DFT results

crystal & space group & system & functional & remark & highest optical phonon frequency at Γ [cm-1] & experiment \\
\hline
CaMn(SO4)2 & C2/m & - & r²SCAN+U & has imaginary modes; without LO-TO splitting & 1242 & - \\
Zn3LiRbO4 & Cm & - & HSE06 & without LO-TO splitting & 627 & - \\
VPbO2 & R-3m & +3% uniaxial strain along [1-100], other dimensions held & CHGNet 0.3.0 (machine-learned potential) & without LO-TO splitting & 503 & - \\
Ta4C2SiGe & P-6m2 & - & PET-OMat-S (machine-learned potential) & without LO-TO splitting & 634 & - \\
ScLaO3 & Imma & - & MACE-MPA-0 (machine-learned potential) & without LO-TO splitting & 653 & - \\
N & C2/c & under 4 GPa & PBEsol+D3(BJ) & without LO-TO splitting & 2443 & N2 (Pa-3) at ambient pressure: highest zone-centre phonon = 2328 cm⁻¹ (Raman) \\
C6H4Cu2N2S2 & Ama2 & - & r²SCAN+rVV10 & without LO-TO splitting & 3214 & - \\
MgSrS2 & P4/mmm & - & PBEsol & without LO-TO splitting & 306 & - \\
GaCl2I & C2/m & at 4.5 GPa & PET-OMat-S+D3(BJ) (machine-learned potential) & without LO-TO splitting & 412 & - \\
ZnCaSSe & P-4m2 & - & r²SCAN & without LO-TO splitting & 335 & - \\
Mo5MgTe8 & F-43m & - & vdW-DF3-opt1 & without LO-TO splitting & 322 & - \\
Au2ZnF8 & C2/m & - & r²SCAN+rVV10 & without LO-TO splitting & 609 & - \\
Ta2Ti2GeSi & P4mm & on the lattice of Zr2Ti2GeSi & MACE-MPA-0 (machine-learned potential) & without LO-TO splitting & 295 & - \\
CuGeAsTe & R3m & - & PET-OMAD-S (machine-learned potential) & without LO-TO splitting & 243 & - \\
L12 Pd3Ti & - & biaxial ε∥ = +0.75%, (111) plane & SevenNet-l3i5 (machine-learned potential) & without LO-TO splitting & 213 & - \\
Au3CuTe2 & R-3m & - & r²SCAN+rVV10 & has imaginary modes; without LO-TO splitting & 211 & - \\